First-principles data

Q: What does DFT-LDA give for Al₃Ru in No. 194 (biaxial ε∥ = -2%, (112̄0) plane)?
A: The electronic density of states near the Fermi level (within about 0.2 eV) is 0.279 states/eV per atom.

Q: What does r2SCAN meta-GGA give for La2Ni3Ga4Al in P-4m2?
A: The Bader volume averaged over La sites is 21.4 Å^3, the Bader volume averaged over Ni sites is 16.8 Å^3, the Bader volume averaged over Ga sites is 19.0 Å^3 and the Bader volume averaged over Al sites is 11.2 Å^3.

Q: What does DFT (PBEsol) give for H₆Li₃NaRb₂ in No. 5?
A: The ⟨ε∞⟩ is 3.409 and the orientationally averaged refractive index in the long-wavelength limit is 1.846.

Q: What does Boltzmann equation in r²SCAN give for LiAg3O4 in P-1 (temperature: 300)?
A: The mean fractional phonon linewidth at T = 300 K from r²SCAN Boltzmann transport calculations is 3.51 % and the coherence fraction κC/(κP + κC) at 300 K from r2SCAN BTE calculations is 5.02 %.

Task: estimate the r2SCAN meta-GGA result for SrCaO2 in P4/mmm (at 300 K).
Answer: cubic anharmonic force as a percentage of the harmonic force at classical thermal displacements 14, percent 4-phonon contribution to τ⁻¹ of heat-carrying phonons 15 and percentage of κ_lat carried by phonon coherences 4

Q: What does r²SCAN+U+rVV10 give for Cl₆MnPbSr in No. 163?
A: The Pb 6s orbital occupancy per atom is 2.0, the band center ε_6s − E_VBM of occupied Pb states is -6.20 eV, the Pb 6p orbital occupancy per atom is 1.2, the Mn 3d orbital occupancy per atom is 5.2, the band center ε_3d − E_VBM of occupied Mn states is -2.76 eV and the Cl 3p orbital occupancy per atom is 5.6.

Task: estimate the DFT (PBEsol) result for AlIn₃N₇Sc₃ in No. 160.
Answer: compression modulus 202 GPa

Task: estimate the r2SCAN meta-GGA result for C₃Cu₂S₃ in No. 2.
Answer: Bader volume averaged over Cu sites 13.8 Å^3, Bader volume averaged over C sites 9.2 Å^3 and Bader volume averaged over S sites 20.9 Å^3

Task: estimate the r²SCAN+rVV10 result for Bi₂La₂Y in No. 127.
Answer: magnetic moment per atom 0.00 μB per atom

Q: What does r2SCAN meta-GGA give for Co₂InLa₆ in No. 12?
A: The La 5d orbital occupancy per atom is 2.3, the DOS-weighted average of E − EF over occupied La 5d states is -1.48 eV, the La 4f orbital occupancy per atom is 0.2, the DOS-weighted average of E − EF over occupied La 4f states is -1.23 eV, the Co 3d orbital occupancy per atom is 7.9 and the DOS-weighted average of E − EF over occupied Co 3d states is -1.72 eV.

Task: estimate the r2SCAN meta-GGA result for AgPt₂Zn₂ in No. 127.
Answer: DOS at EF 0.25 per eV per atom

As measured, O7Si2Y2 (C2/m) has a volume of 12.91 Å³/atom (100 K, diffraction).
Task: estimate the r2SCAN meta-GGA result for β-O₇Si₂Y₂ in No. 12.
Answer: atomic volume 13.0 Å3/atom

Q: What does r2SCAN meta-GGA give for NiOZr₃ in No. 63?
A: The cell parameter a is 3.335 Å, the b-axis length is 10.95 Å, the lattice parameter c is 8.788 Å, the mass density is 7.212 g cm⁻³, the mean nearest-neighbour distance is 2.366 Å and the shortest Ni nearest-neighbour distance is 2.649 Å.

Task: estimate the r²SCAN+rVV10 result for Br₈CsH₂Os in No. 2.
Answer: magnetic transition temperature (MFA) 79 K, Curie–Weiss temperature -127 K, spin-wave bandwidth 18 meV and highest magnon speed 15 km s⁻¹

Q: What does r²SCANh give for Pb4ZrTi3O12 in I4mm?
A: The heat of formation is -2.59 eV/atom.

Q: What does HSE12s give for the (101̄0) face of PtSc₃Si₂Zn₃ in No. 189 (16.9 Å thick)?
A: The work function is 3.36 eV.

Task: estimate the DFT (PBEsol) result for CoPd₇ in No. 225.
Answer: lowest zone-center optical phonon frequency (negative if imaginary) 79.12 cm^-1

Task: estimate the r²SCAN+U result for FeGaO₆Te in No. 163 (at 300 kelvin).
Answer: κph ∥ a 9.4 W/m·K, lattice thermal conductivity along [010] 9.4 W/m·K and lattice thermal conductivity κl in the c direction 8.8 W/m·K

Task: estimate the r2SCAN meta-GGA result for Ru-99 Moessbauer spectrometry of HfRu₅V₄ in No. 123.
Answer: average isomer shift relative to Ru metal 0.07 mm/s

Q: What does r²SCAN+U give for BaK₂MnO₈V₂ in No. 164?
A: The Bader volume averaged over K sites is 17.0 Å^3, the Bader volume averaged over Ba sites is 24.8 Å^3, the Bader volume averaged over Mn sites is 9.8 Å^3, the Bader volume averaged over V sites is 7.3 Å^3 and the Bader volume averaged over O sites is 15.5 Å^3.

Q: What does DFT (PBEsol) give for Mn₈N in No. 225 (remark: doubtful)?
A: The stiffness matrix element C44 is 183.4 GPa, the largest atomic spin magnetic moment is 2.060 Bohr magnetons, the Poisson's ratio νH in the Hill approximation is 0.257, the vL (polycrystal) is 7.069 km s⁻¹, the polycrystalline shear wave velocity is 4.043 km s⁻¹ and the elastic-constant Debye temperature TD is 619.0 K.

Q: What does r2SCAN meta-GGA give for Ag₂F₄Pd in No. 139?
A: The phonon cut-off frequency ν_max is 543 cm^-1, the zone-center wavenumber νLO of the highest longitudinal mode is 543 cm^-1, the DOS-weighted average phonon frequency ωav is 199 cm^-1, the Debye characteristic temperature from the first moment of the phonon spectrum is 381 K, the maximum phonon gap is 133 cm^-1 and the ZPVE is 36.9 meV/atom.

Task: estimate the r2SCAN meta-GGA result for Hf3NbC4 in Cmmm.
Answer: ħω_p 5.31 eV, Fermi-surface rms average of vF 8.29 ×10⁵ m/s, ρλ 14.6 ×10⁻¹⁶ Ω m², minimum plasma frequency 5.20 eV, ħω_p (max) 5.43 eV and ρλ along the most favorable axis 14.1 ×10⁻¹⁶ Ω m²

Q: What does HSE06 hybrid DFT give for Cs₂Mn₂C₁₂O₁₂·2H₂O in No. 14?
A: The calculated direct band gap is 3.70 eV.